Simulation summary

Calculations on LiPdTe (F-43m) with r2SCAN yield a mass density of 6.74 g cm⁻³, a formation energy with respect to competing phases of 57 meV atom⁻¹, a cohesive energy E_c of 3.36 eV atom⁻¹ and a DOS(E_F) of 0.49 per eV per atom. Calculations on Ga2AlPSb2 (I-4m2, No. 119) with rSCAN yield a m_e* of 0.20 mₑ. Calculations on GaP with 25% AlP, doped with 10^19 cm⁻³ Be, grown at 1000 °C with anion share 0.4 with r²SCAN yield a log10 of the free hole concentration p in cm⁻³ of 19.00, an acceptor binding energy of 0.0499 eV, a decimal logarithm of the compensation charge density in cm⁻³ of 13.74 and a dopant supersaturation of -0.516 eV. Calculations on NiCu2Al3 (P4/mmm) with PBEsol yield an atomic volume of 12.5 A^3/atom. Calculations on RbTaF6 (Fm-3m) with DD-r²SCANH with spin-orbit coupling yield a DD-r²SCANH direct–fundamental gap difference E_g,dir − E_g of 0.00 eV. Calculations on Li2GeS3 (C2/m) with HSE06 yield a calculated electronic band gap of 1.91 eV. With PBE, we obtain for CuSb2Se4 (P-3m1, No. 164) a mass density of 5.49 g cm⁻³, a formation energy with respect to competing phases of 19 meV atom⁻¹, a cohesive energy E_c of 2.98 eV atom⁻¹ and a DOS(E_F) of 0.37 per eV per atom. Calculations on YTiSn intermetallic (P4/nmm, No. 129) with WC (remark: doubtful: the average over energy may be far from the value at the Fermi level itself, and can even change the other way) yield a DOS near E_F (about ±0.2 eV) of 1.094 states/eV per atom. With PET-OMAD-S (machine-learned potential), we obtain for CuPt-ordered Ga0.5Al0.5As (+3.6% axial strain along [0001] at fixed cross-section) a lowest zone-center optical phonon frequency (negative if imaginary) of 64.79 cm-1. With r²SCAN+U, we obtain for chromium(II,III) oxide (Immm, No. 71) an atomic volume of 10.4 A^3/atom. Calculations on InSiTe3 (P-31m) with r2SCAN yield a high-frequency dielectric constant ε_∞ of 11.02. Calculations on ordered Ge0.8Si0.2 (I41/a, No. 88) with HSE06 yield a calculated minimum direct energy gap of 1.57 eV. Experimentally, Ge0.8Si0.2 (hexagonal (lonsdaleite, 2H) random alloy, P63/mmc) has a band gap of 0.57 eV (nanostructure, 4 K, photoluminescence).